At the r2SCAN with spin–orbit coupling level, holes in diamond-cubic Ge [Fd-3m] (remark: The undoped crystal's own electrons and holes change the coefficient by 10 μV/K or more up to 10¹⁹ per cm³ at 600 K and up to 10¹⁹ at 900 K, and the second set's often at heavier doping and lower temperature too. Those values, of which some even have their sign reversed, hang on the gap, and on giving electrons and holes the same relaxation time. r2SCAN usually makes a gap too narrow. HSE06 gives these bands a gap of 0.69 eV) shows a (PF/τ)_max (300 K) of 7.6 ×10¹⁰ W/(m K² s), a (PF/τ)_max (600 K) of 27 ×10¹⁰ W/(m K² s) and a (PF/τ)_max (900 K) of 53 ×10¹⁰ W/(m K² s).
At the r2SCAN meta-GGA level, Mg2AgAl2 [C2/m] shows an Ag-4d N(EF) per eV per Ag atom of 0.045 and an Al-3p N(EF) per eV per Al atom of 0.35.
According to r2SCAN meta-GGA, Ba3YSn2O9 [P-3m1] has a Sn 5p electron count per atom (filled states) of 0.9, a DOS-weighted average of E − EF over occupied Sn 5p states of -3.33 eV, an O 2p electron count per atom (filled states) of 5.1 and a DOS-weighted average of E − EF over occupied O 2p states of -1.46 eV.
According to r2SCAN+rVV10, wurtzite MgTe [P63mc] has a mass density of 3.77 g/cm3, an E_compound − E_competing phases of -493 meV/atom and a crystal binding energy relative to isolated atoms of 3.19 eV atom⁻¹. In the lab, it shows a density of 3.86 g/cm³ (hexagonal). In the lab, MgTe (phase not stated) shows a cohesive energy of 132 kcal/mol (four-coordinate structure).
At the Meep, on r2SCAN+rVV10 level, PrAsSe [P4/nmm] (gap: HSE06) shows a reticle-induced offset in best focus between two pitches of 8.1 nm and a contrast for dense lines and spaces on the mask of 92.9 %.
At the r2SCAN meta-GGA level, Mg5Pt [Pmma] shows a 400–700 nm absorption cross section per volume of a sphere in water in the small-particle limit of 14 μm²/μm³ and a 700–1350 nm absorption cross section per volume of a sphere in water in the small-particle limit of 1.9 μm²/μm³.
According to r2SCAN meta-GGA, potassium orthovanadate [P213] has a volume of 18 A^3/atom. Measurements on K3VO4 (I-42m) find a volume of 17.82 Å³/atom (diffraction).
According to r2SCAN+rVV10, HoZrSb [I4/mmm] has a reflectivity at 450 nm of 43 %, a reflectivity at 550 nm of 42 %, a reflectivity at 633 nm of 44 % and a reflectivity at 650 nm of 45 %.